DFT results

* BiRb2Cs2H (Cmc21, No. 36), gap: HSE06, wavelength: 589, thickness: 500: an independent-particle absorption spectrum (r2SCAN+rVV10, shifted to HSE06's gap) calculated blueshift of the optical absorption onset from the electronic band gap 0.23 eV, variation of the optical absorption onset with polarisation 0.11 eV, absorption coefficient at 589 nm 30.41 per μm, photovoltaic efficiency limit for an absorber thickness of 500 nm 25.4 %, refractive index at 589 nm 3.00, 589 nm birefringence 0.398
* InBaO3 (Pm-3m, No. 221): r2SCAN volume per atom 15.1 Å^3/atom
* BeCH4Br2 (Aem2, No. 39): r2SCAN+D3 volume per atom 15.8 Å^3/atom
* GeSiO4(010) (P21/c, No. 14), 8.6 Å slab: PET-OMAD-S (machine-learned potential) surface energy per unit area 1.13 J/m^2
* CaVO3 (C2/c): r2SCAN+U calculated smallest direct gap 0.28 eV
* Al2PtCa (Cmcm, No. 63): r2SCAN spectral width of the hyperbolic region 0.00 eV, CIE 1976 a,b chroma 5, L* colour parameter 75, red–green coordinate a* 5, CIELAB yellow-blue coordinate b* 2, minimum plasma frequency over polarization directions 3.70 eV
* rock-salt LiCl (Fm-3m), at 6 GPa: PET-MAD-S 1.6+D3(BJ) (machine-learned potential) average lattice thermal conductivity at 300 K 10.68 W/(m·K), direction-averaged lattice contribution to the thermal conductivity at 300 K with every element isotopically pure 11.21 W/(m·K)
* GaAg3I4 (Pm-3m, No. 221): HSE06 calculated energy gap 0.00 eV
* BeHF (P21/c, No. 14): r2SCAN+rVV10 volume per atom 9.6 Å^3/atom
* KIO (Cmcm, No. 63): r2SCAN+rVV10 ρ 4.19 g cm⁻³, energy above the convex hull of competing phases 256 meV/atom, cohesive energy (E_coh) 2.82 eV per atom
* MgHgS2 (P-4m2), +1% biaxial strain in the (001) plane: SevenNet-l3i5 (machine-learned potential) volume per atom 25.2 Å^3/atom
* GeHfO3 (Pm-3m, No. 221): PBEsol B0 182 GPa
* PtSnSe4 (C2/m), no spin: r2SCAN+rVV10 ρ 7.19 g cm⁻³, cohesive energy (E_coh) 3.85 eV per atom
* Fe2O5P (C2/c, No. 15): r2SCAN+U ρ 4.11 g cm⁻³, energy above the convex hull of competing phases 2 meV/atom; vs experiment: Fe2O5P (Pnma): density = 4.18 g/cm³ (single crystal, direct density measurement)
* eta-Ni3Ti, spin polarization neglected: r2SCAN volume per atom 11.4 Å^3/atom; vs experiment: Ni3Ti (P63/mmc): volume = 11.67 Å³/atom (diffraction)
* GaInAsSb (R3m, No. 160), Sn_{As} center, 1 out of 7: LDA mean density of states in a window of roughly ±0.4 eV centred on EF 0.144 states/eV per atom